DFT results

GaPO4 [I-4] | HSE06 | calculated band-gap energy: 6.81 eV [experiment: GaPO4 (P3121): band gap = 7.1 eV]
KNa2HfCl8 [P2/m] | r2SCAN+rVV10 | calculated band-gap energy: 0.68 eV
CsGaSi3P4 [P21/m] | HSE06 | calculated band-gap energy: 2.10 eV
triclinic C$_{13}$H$_{11}$ClO$_3$S [P$\bar{1}$] | HSE06 | calculated band-gap energy: 4.48 eV
tetragonal Fe$_6$PtPdAg$_2$ [P4mm] | HSE06 | calculated band-gap energy: 0.00 eV
monoclinic CaAgCoF$_6$ [Cc] | HSE06 | calculated band-gap energy: 2.17 eV
monoclinic monobasic potassium phosphate (KH$_2$PO$_4$) [Cc] | HSE06 | calculated band-gap energy: 7.20 eV [experiment: KH2PO4 (I-42d): band gap = 6.95 eV (298 K)]
rhombohedral indium(II) telluride (InTe) [R$\bar{3}$m] | rMS-RPBEl | calculated band-gap energy: 0.47 eV [experiment: InTe (tetragonal TlSe-type, I4/mcm): band gap = 0.4 eV (77 K, scanning tunnelling spectroscopy)]
C16H4F6P2O2 [P-1] | TASK | calculated band-gap energy: 1.92 eV
Ba8HfTi7O24 [I4mm] | HSE06 | calculated band-gap energy: 3.34 eV
monoclinic Ta$_4$CO [C2/m] | HSE06 | calculated band-gap energy: 0.00 eV
CO2 [P42/mnm], at 4 GPa | evGW0@r2SCAN | calculated band-gap energy: 10.78 eV
CH3Cl [Cmc21], at 3 GPa | r2SCAN0 | calculated band-gap energy: 8.38 eV
rhombohedral lead(II) orthovanadate (Pb$_3$V$_2$O$_8$) [R$\bar{3}$m] | HSE06 | calculated band-gap energy: 4.31 eV
monoclinic La$_5$PTe$_5$ [C2/m] | HSE06 | calculated band-gap energy: 0.00 eV
monoclinic V$_2$WS$_6$ [C2/m] | r2SCAN+rVV10 | calculated band-gap energy: 0.00 eV